Calculated properties

r2SCAN gives PdRh2Ge2 (P4/mbm) a reflectivity for light of wavelength 450 nm of 39 %, a reflectivity for light of wavelength 550 nm of 42 %, a reflectivity for light of wavelength 633 nm of 49 % and a reflectivity for light of wavelength 650 nm of 52 %. r2SCAN+rVV10 with HSE06 band edges gives F-43m ScNiBi(110) on P-4m2 InGaSb2(100) [zincblende (110)] a valence band step from the substrate to the film of 0.50 eV and a conduction band step from the substrate to the film of 0.60 eV. r2SCAN+U predicts that FeLi2TeO6 (P1) has an average electron effective mass of 3.80 m_e. PBEsol gives CuMoHf6 (Pmmm) a θD from the mean sound velocity of 251.6 K. vdW-DF-cx gives GeSiO4 (Fdd2) a volume of 15.1 Å^3/atom. MACE-MPA-0+D3(BJ) (machine-learned potential) predicts that Sr3Ca5As4 (C2) has a lowest optical phonon frequency at Γ (imaginary shown as negative) of 45.41 cm-1. r2SCANh gives SbAs (R3m) an enthalpy of formation of 0.01 eV atom⁻¹. r2SCAN+rVV10 gives InRb3Cs2Br6 (C2/m) an E_hull of 45 meV/atom, a cohesion energy of 3.06 eV atom⁻¹ and a crystal density of 3.72 g/cm3. r2SCAN gives a neutral missing gallium atom in GaZnRh2 (Fm-3m) a ΔM_tot per vacancy of 0.00 μB. r2SCAN+rVV10 predicts that WSb2F (P1) has a crystal density of 8.22 g/cm3, an E_compound − E_competing phases of 61 meV/atom, a cohesion energy of 4.51 eV atom⁻¹ and an electronic density of states at the Fermi level N(EF) of 0.28 per eV per atom. HSE06 predicts that MoLaSr2O6 (P21/c) has a calculated Eg (direct) of 1.63 eV. r2SCAN predicts that the (001) surface plane of VO5As (Pnma) (outermost layer 2 O (out of VO2), subsurface V (out of VO2), O, As, 4 O, As, O, VO2 and VO2, from the bulk band edges) has a surface electron affinity (EA) of 5.75 eV. r2SCAN gives CuZrAs2 (I4/mmm) a volume of 17.0 Å^3/atom. r2SCAN with HSE06 band edges predicts that amorphous hafnium silicate with a Ga3Si metal gate (remark: a learned potential made the glass; doubtful) has a hole barrier height of 4.586 eV. r2SCAN predicts that Sn2PdRuMg2Li2 (P-4m2) has an average Li Bader charge of 0.85 e, an average Mg Bader charge of 1.54 e, an average Ru Bader charge of -1.88 e, an average Pd Bader charge of -1.66 e and an average Sn Bader charge of -0.62 e. r2SCAN+U predicts that Mg2V3O9 (Cc) has a bulk modulus B of 71 GPa. r2SCAN gives Ru2As3 (C2/m) a bare plasma frequency ωpl of 2.80 eV, an RMS Fermi velocity of 3.89 ×10⁵ m/s, a bulk resistivity × electron mean free path of 26.2 ×10⁻¹⁶ Ω m², an ωp,min of 2.02 eV, a largest principal value of ωp of 3.37 eV and a best-axis ρλ of 18.3 ×10⁻¹⁶ Ω m². r2SCAN+U gives CoPuO4(OH)2 (P-1) an E_hull of 110 meV/atom, a crystal density of 6.35 g/cm3 and an E_form (SOC) of -1.688 eV atom⁻¹. HSE06 gives Mn3BeTe4 (P-4m2) (fixed BeZn3Te4 cell) a calculated energy band gap of 0.96 eV. TASK gives MgSc2O4 (Cmcm) an average electron effective mass of 1.16 m_e. r2SCAN gives Ca2GaGe3 (Fmmm) an enthalpy of formation of -0.47 eV atom⁻¹. DSH predicts that InAlP2 (P3m1) (on the lattice of InAlAs2) has a calculated energy band gap of 1.79 eV. Measurements on Al0.5In0.5P (alloy, F-43m) find a smallest direct gap of 2.69 eV (film, 5 K). r2SCAN gives Hf2CuZn16 (R3m) a density of electronic states at εF of 0.20 per eV per atom. r2SCAN gives YZr2InN (P4/mmm) a modulus of elasticity in shear of 49.8 GPa, an E of 132 GPa, a lateral contraction ratio ν of 0.32, a crystal density of 6.81 g/cm3, an inverse volume compressibility of 123 GPa and a universal elastic anisotropy (AU) of 0.43.